DFT results

BaSr2GaO4F (I4/mcm) by r2SCAN => bulk-to-shear modulus ratio 1.65, v_l 5.54 km/s, transverse sound velocity 3.21 km/s, Debye sound velocity v_D 3.56 km/s, characteristic Debye temperature Θ 429 K, amorphous limit of the lattice thermal conductivity 1.1 W/m-K
Al4Ga4Y3 (Immm) by r2SCAN => minimum gallium–aluminum bond distance d_min 2.50 Å, minimum yttrium–gallium bond distance d_min 3.07 Å
LaRhO3 (Pnma) by r2SCAN => volume 12.6 Å³/atom; vs lab value: volume = 12.43 Å³/atom (294 K, diffraction)
zinc-blende gallium arsenide (F-43m), S-Se pair (SAs–SeAs) by HSE06 (remark: the host may rearrange around S_As–Se_As(0); shallow levels aren't counted) => minimum stable defect charge q 0 e
ScAg2NaCl6 (R-3) by r2SCAN => lowest ω_opt(Γ) (< 0 if imaginary) 33.21 1/cm, orientationally averaged electronic relative permittivity ε_r,∞ 3.442, orientationally averaged refractive index in the long-wavelength limit 1.855, linear birefringence (e-ray index minus o-ray index) 0.009
Cs3RbAu2P2 (Pm), +3% biaxial strain in the (001) plane, other dimensions held by HSE06 => calculated VBM–CBM gap 1.42 eV
Sn4InIr3Sr2 (P-4m2), Ir-193 Moessbauer spectrometry by r2SCAN => mean IS (vs. metallic Ir) -0.17 mm/s
Na3Ca2TaO6 (Fddd), holes by r2SCAN with spin–orbit coupling => absolute Seebeck coefficient S(T = 900 K) at doping level N = 1e+18 cm⁻³ 866 μV/K, absolute Seebeck coefficient S(T = 900 K) at doping level N = 1e+19 cm⁻³ 668 μV/K, absolute Seebeck coefficient S(T = 900 K) at doping level N = 1e+20 cm⁻³ 470 μV/K, absolute Seebeck coefficient S(T = 900 K) at doping level N = 1e+21 cm⁻³ 272 μV/K
K2TiSb2S6 (C2/m) by HSE06 => calculated VBM–CBM gap 1.14 eV
chromium vanadate (P2_1) by r2SCAN+U => bulk-to-shear modulus ratio 1.93, v_l 8.04 km/s, transverse sound velocity 4.45 km/s, Debye sound velocity v_D 4.96 km/s, characteristic Debye temperature Θ 687 K, amorphous limit of the lattice thermal conductivity 2.0 W/m-K
CaSiB2O6 (R-3) by r2SCAN => E_above_hull 68 meV/atom, crystal binding energy relative to isolated atoms 6.52 eV/atom, crystallographic density D_x 3.27 g/cm^3
ordered ZnGe0.5Si0.5N2 (I-4) by r2SCAN => C16 1.4 GPa
Tl2InGaTe4 (I-42m) by r2SCAN+rVV10 => E_above_hull 3 meV/atom, crystal binding energy relative to isolated atoms 3.01 eV/atom, crystallographic density D_x 7.21 g/cm^3, formation energy per atom including spin-orbit coupling -0.418 eV/atom
Ti2MnN2 (P4/nmm) by r2SCAN => incompressibility 206 GPa
AlGaNAs (Pmm2) by LDA => calculated VBM–CBM gap 0.00 eV
NiGdBC (P4/nmm) by r2SCAN => imaginary part of the interband dielectric function at 3 eV 10, imaginary part of the interband dielectric function at 5 eV 5.8